BeZnGeTe4 in I-4; DFT-HSE06; volume per atom: 29 Å^3/atom
Li2TlAlSe4 in I-4, -2% biaxial strain in the (001) plane; DFT-PBEsol; volume per atom: 24 Å^3/atom
Ca-Pd-Zn compound Ca4PdZn in #123; DFT-r2SCAN; volume per atom: 29 Å^3/atom
Pd5Ag in Cmmm; DFT-r2SCAN; volume per atom: 15 Å^3/atom
wurtzite SiC, +1.5% biaxial strain parallel to (11-20); Tersoff (force field); volume per atom: 10 Å^3/atom; vs experiment: unstrained SiC (P63mc): volume = 10.34 Å³/atom (diffraction)
lithium nitride Li3N in #221; DFT (LDA); volume per atom: 14 Å^3/atom; vs experiment: Li3N (P6/mmm): volume = 11.36 Å³/atom (diffraction)
cesium strontium neptunium oxide Cs2Sr2NpO6 in #12; r2SCAN+U; volume per atom: 21 Å^3/atom
Ba2AuZn4Ga3 in P-4m2; DFT-r2SCAN; volume per atom: 22 Å^3/atom
Zr-V-Co compound Zr2VCo3 in #194; DFT-r2SCAN; volume per atom: 14 Å^3/atom
Ta2Nb2Au in C2/m; r2SCAN+SOC; volume per atom: 18 Å^3/atom
Ga3PBiSb in P3m1; PBEsol+D3(BJ); volume per atom: 26 Å^3/atom
Ca-Mg-Ir compound CaMg4Ir in #51; DFT-r2SCAN; volume per atom: 23 Å^3/atom
calcium zirconium nitride CaZrN2 in #166, at 8 GPa; M06-SX; volume per atom: 13 Å^3/atom
Nb-Al-W compound Nb2AlW12 in #87; r2SCAN+SOC; volume per atom: 16 Å^3/atom
perovskite YVO3 in #62; r2SCANh; volume per atom: 11 Å^3/atom; vs experiment: volume = 11.14 Å³/atom (diffraction)
rubidium barium osmium oxide Rb2BaOsO6 in #12; DFT-r2SCAN; volume per atom: 18 Å^3/atom